Calculated properties

[LC-ωPBE+SOC] chalcopyrite BeGeN₂: theoretical bandgap = 9.64 eV [experiment: BeGeN2 (Pmc21): band gap 4.9 eV (powder, diffuse reflectance)]
[LDA] C₅H₁₂N₂S (P2₁/c): theoretical bandgap = 3.72 eV
[r2SCAN] Ca₃MoO₅ (P2₁/c): theoretical bandgap = 0.58 eV
[r2SCAN] BaCu₅Ga₂ (Immm): theoretical bandgap = 0.00 eV
[GW (G₀W₀@r2SCAN)] Mg₃MnO₄ (I4/mmm): theoretical bandgap = 4.06 eV
[HSE06] BaCdIn₃ (I4̄m2): theoretical bandgap = 0.00 eV
[HSE06] HfP₂S₆ (P4₂/m): theoretical bandgap = 2.72 eV
[DD-r2SCANH with spin-orbit coupling] spinel AgIn₅S₈: theoretical bandgap = 1.30 eV [experiment: AgIn5S8 (Fd-3m): band gap 1.8 eV (300 K)]
[DD-r2SCANH] YNiSb (F-43m), on the r2SCAN structure (remark: without spin–orbit coupling, which may invert its bands): theoretical bandgap = 0.57 eV
[r2SCAN] A15 Mo₃Sn, -1% (001) biaxial strain: theoretical bandgap = 0.00 eV
[HSE06] SrTeO3 (R-3): theoretical bandgap = 4.78 eV
[r2SCAN+D4] bismuth antimonide (R3̄m): theoretical bandgap = 0.00 eV